Calculated properties

Crystal & Space group & Case & Theory & Remark & Result & experimental value \\
\hline
SnSi$_{3}$O$_{8}$ & Immm, #71 & neutral silicon vacancy (V$_{\mathrm{Si}}$) (site 1 of 2), 48-atom host supercell & AM05 & doubtful: the moment doesn't fit the electron count, so bands are partly filled on this k-mesh & theoretical largest gap near E$_{F}$ 3.674 eV; theoretical energy gap between occupied and unoccupied states 0.000 eV & - \\
MgZnS$_{2}$ & Pna2$_{1}$, #33 & - & r2SCAN+rVV10 & - & calculated density 3.05 g/cm³; energy above the convex hull of competing phases 38 meV/atom; cohesive energy (E$_{coh}$) 3.71 eV atom⁻¹ & - \\
Ba$_{2}$Pt$_{2}$I & P6$_{3}$/mmc, #194 & - & r2SCAN+rVV10 & - & majority-minus-minority spin polarisation of the current 13 %; v$_{F}$ (rms) 3.18 10⁵ m/s; min. plasma freq. over all directions 0.68 eV; ρ$_{0λ}$ 34.5 10⁻¹⁶ Ω m²; ρλ along the best axis 23.5 10⁻¹⁶ Ω m²; ρλ along the worst axis 574.3 10⁻¹⁶ Ω m² & - \\
CsCl-type LaIn & - & - & r²SCAN & - & formation energy per atom -0.64 eV atom⁻¹ & - \\
KNa4H4F & I4/m & - & the Bethe-Salpeter equation (on r2SCAN's bands) & - & E$_{b}$^BSE (lowest singlet exciton) 1.422 eV; energy separation from S$_{1}$ to the first bright excitonic state 0.000 meV; energy of the first non-dark singlet exciton relative to the lowest singlet 0.000 meV; total oscillator strength of the lowest bright exciton 9.13 per nm³; oscillator strength f of the lowest-energy bright exciton, maximized over light polarization 27.4 per nm³; exciton singlet–triplet splitting 580.5 meV & - \\
CdVF4 & P21/c & double counting: following, kelvin: 600 & PBEsol+DMFT at 600 K & - & magnetic-ion share of the DMFT DOS at the gap edge where that share is smaller (0 if gapless or if a wide band sets the gap) 1 % & - \\
3C-gallium(III) phosphide & - & under 2 GPa & PET-OMAD-S (machine-learned potential) & without LO-TO splitting & maximum zone-center phonon frequency (no LO-TO splitting) 359 1/cm & GaP (zincblende, F-43m) at ambient pressure: highest zone-centre phonon 365 cm⁻¹ (quoted experimental phonon frequency) \\
Rb$_{2}$ReF$_{6}$ & P$\bar{3}$m1, #164 & - & r²SCAN & - & calculated density 5.27 g/cm³; energy above the convex hull of competing phases -74 meV/atom; cohesive energy (E$_{coh}$) 4.37 eV atom⁻¹ & - \\
AlB2-type vanadium diboride & - & +0.75% strain applied along the [11$\bar{2}$0] axis & GGA-PBEsol & - & lowest optical phonon frequency at Γ (imaginary shown as negative) 478.4 1/cm; dimensionless electron–phonon coupling λ$_{el}$-ph 0.310; electron mean free path at 300 K 9.816 nm & - \\
Na$_{5}$BaBi$_{2}$ & I4$_{1}$/amd, #141 & - & r²SCAN & - & formation energy per atom -0.48 eV atom⁻¹ & - \\
Ag2CuIn & I-4m2 & - & GGA-PBEsol & without LO-TO splitting & maximum zone-center phonon frequency (no LO-TO splitting) 176 1/cm & - \\
Mn$_{2}$FeIr & P4/mmm, #123 & - & r²SCAN & - & calculated density 11.22 g/cm³; energy above the convex hull of competing phases 52 meV/atom; cohesive energy (E$_{coh}$) 4.82 eV atom⁻¹; total DOS at the Fermi energy 0.67 per eV per atom & - \\